fluorite-type lutetium dihydride, -1% biaxial strain in the (111) plane by CHGNet 0.3.0 (machine-learned potential) → strain energy Es 0.701 meV per atom, mean in-plane stress σ∥ (positive = tensile) -0.992 GPa
B1 H4 Na3 (space group I-4m2) by r²SCAN → ρ 1.00 g/cm^3, energy relative to competing phases 92 meV per atom, cohesive energy 2.57 eV/atom, N(EF) 0.15 per eV per atom
T2-MgAl2C2 by r²SCAN → calculated Kane energy parameter of the lowest vertical band-to-band transition 3.24 eV
alpha-lead monoxide, free-standing 2D crystal, 4 layers by rev-vdW-DF2 → energy of cleavage 0.3 J m-2
Au2 Tl1 Y2 (space group P4/mbm) by r²SCAN → width of the photon-energy interval showing hyperbolic behaviour 0.00 eV, chroma in the L*a*b* color space 5, perceptual lightness L* 80, a* (CIE 1976 L*a*b*) 0.00, b* value 5, plasma energy (minimum over polarisation directions) 3.13 eV
Al1 Hf4 N3 (space group P63/mmc) by r²SCAN → current spin polarisation (positive for majority spin) 0.0 %, min. plasma freq. over all directions 2.90 eV, ħω_p (largest principal component) 3.27 eV, ρλ product 25.8 10⁻¹⁶ Ω m², resistivity times electron mean free path along the axis where the product is smallest 23.3 10⁻¹⁶ Ω m², product of bulk resistivity and mean free path along the least favourable axis 27.2 10⁻¹⁶ Ω m²
GaAs, doped with 10^19.21 cm⁻³ Be, grown at 950 °C with anion share 0.45 by r2SCAN → log10 of the hole concentration in cm⁻³ 19.21, acceptor ionization energy 0.0202 eV, log10 of the compensating charge concentration in cm⁻³ 13.23, supersaturation expressed as a chemical potential difference -0.808 eV
Au1 Co1 Mn2(110) surface (space group P4/mmm), 8.4 Å film by PBE (remark: not the ground state) → work function 4.5 eV
Ca1 Tl1 (space group R-3m) by PBEsol → density of states N(E) averaged over approximately EF ± 0.4 eV 0.490 states/eV per atom, VRH shear modulus G 21.26 GPa, E_Hill 53.59 GPa, stiffness matrix element C11 73.57 GPa, stiffness matrix element C12 22.62 GPa, stiffness matrix element C13 15.46 GPa
potassium aluminum tetrafluoride (space group P4/mbm) by r²SCAN → optical dielectric constant 1.94, frequency of the softest optical mode at the Brillouin-zone center -39 1/cm, highest Γ-point phonon frequency including LO–TO splitting 769 1/cm
KUWO6 (space group P4/nmm) by r2SCAN+U → atomic volume 15 Å3/atom
lanthanum cobalt manganite (space group P21/c) by PBE → formation energy -2.4 eV/atom
ilmenite CdSnO3 (space group R-3) by PET-OMAD-S (machine-learned potential) → atomic volume 13 Å3/atom
Cl3 I2 Nb1 (space group Pmn21) by HSE06 → calculated direct gap Eg^dir 2.49 eV
CaF2-type platinum dialuminide by PBEsol → ρ 8.069 g/cm^3, mean nearest-neighbour distance 2.553 Å, unit-cell parameter a 5.896 Å, mean distance d_avg of the 4 nearest atoms from the Al site 2.553 Å; vs expt.: density = 7.963 g/cm³ (X-ray), a = 5.923 Å (polycrystal, XRD)
Au3 Pd2 Sr1 (space group P6/mmm) by r²SCAN → atomic volume 20 Å3/atom
Al1 Na1 Si1 (space group F-43m) by PET-OMat-S (machine-learned potential) → lattice thermal conductivity at 300 K, averaged over x, y and z 6.894 W m-1 K-1, direction-averaged lattice contribution to the thermal conductivity at 300 K with every element isotopically pure 6.901 W m-1 K-1
3C-silicon carbide, +2% uniaxial strain along [110], other dimensions held by GW (G0W0 from PBE) → calculated direct gap Eg,dir 5.390 eV; vs expt.: unstrained SiC (3C, F-43m): smallest direct gap = 5.8 eV (X5v-X1c critical point transition, assigned with band calculation, reflectivity)
Cs1 I3 Ni1 (space group Pm-3m) by r2SCAN+rVV10 → ferromagnetic stabilization energy relative to the lowest competing magnetic order -260 meV per magnetic atom
B2 HfRu (space group Pm-3m) by optB88-vdW → density of states N(E) averaged over approximately EF ± 0.2 eV 0.247 states/eV per atom, average Fermi velocity 6.733 10⁵ m/s
Be4 Se3 Te1 (space group P-43m) by PBEsol → static relative permittivity 8
trigonal selenium (space group P3121) by CHGNet 0.3.0 (machine-learned potential) → relative energy E_rel (reference: P3221 structure) 0.00 meV per atom
RbCrI3 (space group P21/c) by r2SCAN+rVV10 → largest atomic magnetic moment 3.69 μB, magnetization 0.00 T, ferromagnetic stabilization energy relative to the lowest competing magnetic order -2 meV per magnetic atom
Al4 As1 P3 (space group Cm) by PBEsol → static relative permittivity 11
barium hydride iodide (space group P-6m2) by HSE06 with spin-orbit coupling → HSE06 spin splitting at the conduction band minimum 0.000 meV, bandgap calculated using HSE06 with SOC 3.95 eV, HSE06 spin splitting at the valence band maximum 0.000 meV, CBM Rashba splitting coefficient calculated with HSE06 0.00 eV Å, Rashba spin-orbit coupling parameter at the top of the valence band in HSE06 0.00 eV Å, HSE06+SOC band gap indirectness (E_dir − Eg) 0.62 eV
Br3 Cs2 I3 V2 (space group P-6m2), 1 + 1 superlattice by RPBE → maximum atom-resolved spin moment 2.950 μB
Ag1 Al1 Cu1 Ir1 (space group P3m1) by r²SCAN → bulk modulus 162 GPa
Pb2GaNbO6 (space group P4/mmm) by r²SCAN → calculated direct gap Eg,dir 1.491 eV
nickel monophosphide (space group Fm-3m) by PBE → formation energy -0.2 eV/atom
Y3Se2I2 (space group R-3m) by r2SCAN+rVV10, from the optical spectrum → free-carrier plasma frequency ωp 3.61 eV
Co1 Pt1 Si2(001) surface (space group P21), 4.7 Å film by PBEsol → work function 5.0 eV
Co1 Pd3 (space group Pnma) by r²SCAN → ρ 11.01 g/cm^3, energy relative to competing phases 39 meV per atom, cohesive energy 4.24 eV/atom, N(EF) 0.61 per eV per atom